First-principles data

Q: What does PET-OMAD-S (machine-learned potential) give for PdGa [No. 198]?
A: The vL (polycrystal) is 4.562 km/s, the transverse elastic wave velocity in the polycrystal is 2.237 km/s and the ΘD (elastic) is 306.7 K.

Task: estimate the r2SCAN result for Fe3GeN [No. 140].
Answer: largest atomic magnetic moment 2.54 Bohr magnetons, magnetization 0.00 T, absolute value of the spin polarization at EF 0.0 % and magnetic energy difference ΔE = E_other − EFM (lowest-energy other order) -2 meV per magnetic atom

Task: estimate the GFN1-xTB (tight binding) result for InAl2As3 [I-4m2] (remark: doubtful: it relaxed to a cell whose proportions differ from the given one's by over 8%).
Answer: mean atomic volume 23.0 Å³/atom

Task: estimate the PET-OMat-S (machine-learned potential) result for zinc(II) selenide (uniaxial [001] strain of +2%, laterally clamped).
Answer: E_strained − E_unstrained 2.335 meV atom⁻¹ and σ_uniaxial (tensile > 0) 1.563 GPa

Task: estimate the r2SCAN result for Mn4Co4SiP3 [Pm].
Answer: ρ_calc 6.96 g/cc, E_hull (compound itself excluded from the hull) 4 meV atom⁻¹, cohesive energy of the solid 4.48 eV/atom and DOS at EF 0.37 per eV per atom

Q: What does PBE give for TiW2Al8 [No. 12]?
A: The formation enthalpy is -0.22 eV/atom.

Q: What does PBEsol give for antifluorite dirubidium selenide [No. 225] (under biaxial strain of +1.5% in the (001) plane, other dimensions fixed)?
A: The E_strained − E_unstrained is 1.770 meV atom⁻¹ and the direction-averaged in-plane stress σip (positive for tension) is 0.519 GPa.

Task: estimate the GFN1-xTB (tight binding) result for β-elemental tin (+2.4% biaxial strain parallel to (001)).
Answer: mean atomic volume 23.3 Å³/atom
As measured, unstrained Sn (I41/amd) has a volume of 27.05 Å³/atom (diffraction).

Q: What does PBEsol, Reuss's bound at 300 K give for B1 zirconium monocarbide?
A: The PBEsol Reuss bulk modulus KR at 300 K is 229.8 GPa.
As measured, it has a bulk modulus of 206 GPa (298 K).

Task: estimate the PBE result for ErGa3 [No. 221].
Answer: ρ_calc 8.14 g/cc, E_hull (compound itself excluded from the hull) -38 meV atom⁻¹ and DOS at EF 0.44 per eV per atom

Task: estimate the PBE+D3(BJ) result for Mo3WS8 [No. 25] (remark: doubtful).
Answer: average electron effective mass 0.70 m0

Task: estimate the PW91+SOC result for ScInN2 [No. 156] (remark: doubtful).
Answer: mh* (harmonic average over directions) 0.593 m0

Q: What does PBE give for NbW2Ni3B3 [No. 38]?
A: The mean atomic volume is 10.7 Å³/atom.

Task: estimate the PBE+D3(BJ) result for a sheet of BiSbGa2Te6 [Pm] (1 layer).
Answer: energy of cleavage 0.36 J/m^2

Task: estimate the r2SCAN result for YbZnGe [P63/mmc].
Answer: ρ_calc 8.53 g/cc, E_hull (compound itself excluded from the hull) -55 meV atom⁻¹, cohesive energy of the solid 3.11 eV/atom and DOS at EF 0.42 per eV per atom

Q: What does LDA give for low quartz (silicon dioxide) (+1% biaxial strain parallel to (0001))?
A: The average electron effective mass is 0.62 m0.
Measurements on SiO2 (amorphous) find an electron mass of 0.5 m_e (film, tunnelling effective mass, thermally grown thin oxide, Fowler-Nordheim tunnelling).